Calculated properties

Au2SiS3 (space group P-1) was studied in HSE06 hybrid DFT, where its computed minimum direct band gap equals 3.39 eV.

TiMnRhAl (space group I-4m2, no. 119) was studied in r2SCAN meta-GGA, where its Neel temperature equals 449 K, its MFA critical temperature Tc equals 585 K, its Curie–Weiss θ equals -660 K, its magnon bandwidth equals 109 meV and its largest spin-wave velocity equals 42 km s⁻¹.

Within HSE06 hybrid DFT, NbWV4 (space group F-43m, no. 216) is found to have an average DOS within approximately ±0.2 eV of the Fermi level of 0.209 states/eV per atom, a VRH shear modulus G of 91.25 GPa, an E_VRH of 243.2 GPa, an elastic stiffness constant C11 of 361.6 GPa, an elastic stiffness constant C12 of 181.6 GPa and an elastic stiffness constant C44 of 92.12 GPa.

Sc3FeAl3Sn2 (space group P-62m, no. 189) was studied in r2SCAN meta-GGA, where its B0 equals 85 GPa.

Ba4Mn3AmO12 (space group R-3m, no. 166) was studied in HSE06 hybrid DFT, where its largest magnitude of the magnetisation integrated over one Am-centred atomic sphere equals 4.49 Bohr magnetons and its largest magnitude of the magnetisation integrated over one Mn-centred atomic sphere equals 2.60 Bohr magnetons.

Within r2SCAN+rVV10, FrLi2Bi (space group Pmmn) is found to have an electric field gradient Vzz at Bi of 14.8 ×10²¹ V/m², a Bi quadrupolar asymmetry parameter ηQ of 0.47, a magnitude of the Bi quadrupole coupling constant of 151 MHz and a Bi NQR frequency ν_NQR (highest line) of 24.8 MHz.

NiAlAsSe (space group P3m1, no. 156) was studied in r2SCAN+rVV10, where its crystal density equals 5.29 g/cm^3, its formation energy with respect to competing phases equals 111 meV/atom, its cohesion energy equals 4.15 eV per atom and its DOS(EF) equals 0.25 per eV per atom.

Within r2SCAN meta-GGA, CaAgF3 (space group Pnma, no. 62) is found to have a me* along a of 0.54 m0, an electron effective mass along the c axis of 0.55 m0 and an electron effective mass along the b axis of 0.57 m0.

Within r2SCAN meta-GGA, the (001) surface of CaZn (space group Cmcm) (ending in CaZn over CaZn) is found to have a change in distance of the outermost Ca atoms from the slab midplane on relaxation of -0.05 Å and a change in distance of the outermost Zn atoms from the slab midplane on relaxation of -0.19 Å.

A N-for-O substitution in non-crystalline Ge0.3333O0.6667 (average over sites) was studied in HSE06 hybrid DFT (remark: this method failed its lab check; a learned potential made the glass), where its ε(+/0) − Ev equals 1.53 eV, its Ec − ε(+/0) equals 3.69 eV, its ε(0/−) − Ev equals 3.15 eV and its Ec − ε(0/−) equals 2.07 eV.

Within r2SCAN meta-GGA, Ta6NbPt (space group Amm2) is found to have an atomic volume of 17.5 Å³/atom.

YIrAl (space group Pnma, no. 62) was studied in r2SCAN meta-GGA, where its atomic volume equals 19.1 Å³/atom.

When MgGa2O4 (spinel, Fd-3m) is measured, the density is 5.298 g/cm³ (X-ray density) and the bulk modulus is 192 GPa (single crystal, 298 K, calculated from measured stiffnesses). Within r2SCAN meta-GGA, MgGa2O4 (space group P4_122, no. 91) is found to have a G-modulus of 101 GPa, a modulus of elasticity in tension of 259 GPa, a Poisson's coefficient ν of 0.28, a crystal density of 5.35 g/cm^3, a bulk modulus of elasticity of 198 GPa and a universal anisotropy index A^U of 0.48.

Within r2SCAN+rVV10, the Ag2InAlTe4(101) surface (space group I-4, no. 82) (top layer Te, then In, from the bulk band edges) is found to have a surface ionization potential (IP) of 5.32 eV.

As measured, Cs2MgSn3Se8 (P212121) has a = 7.905, b = 12.766, c = 18.474 Å (293 K, diffraction, on the paper's own axes). Cs2MgSn3Se8 (space group P2_12_12_1, no. 19) was studied in MS2, where its lattice parameter a equals 8.019 Å, its b lattice parameter equals 13.244 Å and its unit cell dimension c equals 18.636 Å.

Ge2Te3 (space group R-3m, no. 166) was studied in r2SCAN+rVV10, where its Fermi-level density of states equals 0.52 per eV per atom.